DFT results

GGA-PBEsol predicts that CaCd<sub>2</sub>Sb<sub>2</sub> in P-3m1, no. 164 has an incompressibility of 45 GPa. HSE06@PBE predicts that NaMgAs in P4/nmm (+2% biaxial strain in the (001) plane) has a theoretical band gap of 1.67 eV. GGA-PBEsol predicts that ZnSe (zinc monoselenide) (+1.6% biaxial strain in the (001) plane) has a total energy per atom referenced to zero strain of 2.559 meV per atom and a mean in-plane stress (negative in compression) of 1.196 GPa. r²SCAN predicts that LaPdSb<sub>2</sub> in P4/nmm, no. 129 has a theoretical band gap of 0.00 eV. r²SCAN gives ScP (scandium monophosphide) in Fm-3m, no. 225 (on the lattice of ScAs) an orientationally averaged unscreened plasma frequency of 2.150 eV, a ⟨ρλ⟩ (orientational average) of 67.57 10⁻¹⁶ Ω m², a Poisson's ratio (Hill) of 0.186, an aggregate compressional wave velocity V<sub>P</sub> of 6.970 km/s, a transverse acoustic velocity v<sub>T</sub> in polycrystalline form of 4.330 km/s and an elastic-constant Debye temperature T<sub>D</sub> of 519.1 K. r²SCAN predicts that CaTi<sub>4</sub>O<sub>9</sub> in I-4, no. 82 has a net magnetic moment μ of 0.00 Bohr magnetons per atom. r²SCAN gives ZrTiO<sub>4</sub> (zirconium titanate) in Pnc2, no. 30 a net magnetic moment μ of 0.00 Bohr magnetons per atom. In the lab, Al0.5Ga0.5N (alloy, P63mc) shows an electron mobility of 33.6 cm²/(V s) (film, doped, 1.4e+18 carriers per cm³, 295 K, Hall mobility, van der Pauw Hall effect) and an electron mobility of 74 cm²/(V s) (film, 4.4e+18 carriers per cm³, n-type, Si-In co-doped). In the lab, Al0.5Ga0.5N (alloy, wurtzite, P63mc) shows a hole mobility of 2.7 cm²/(V s) (film, 2.2e+17 carriers per cm³, p-type, Mg-doped, on AlN/sapphire template). PBEsol on HSE06 bands with spin–orbit coupling predicts that GaAlN<sub>2</sub> in R-3m, no. 166 has an orientation-averaged electron mobility at room temperature of 550.5 cm² V⁻¹ s⁻¹, a μ<sub>e</sub>,ab (300 K) of 522.9 cm² V⁻¹ s⁻¹, a μ<sub>e</sub>,∥c (300 K) of 605.6 cm² V⁻¹ s⁻¹, an isotropically averaged hole mobility (T = 300 K) of 42.33 cm² V⁻¹ s⁻¹, a hole mobility perpendicular to the c axis at room temperature of 40.27 cm² V⁻¹ s⁻¹ and a c-axis hole mobility at room temperature of 46.44 cm² V⁻¹ s⁻¹.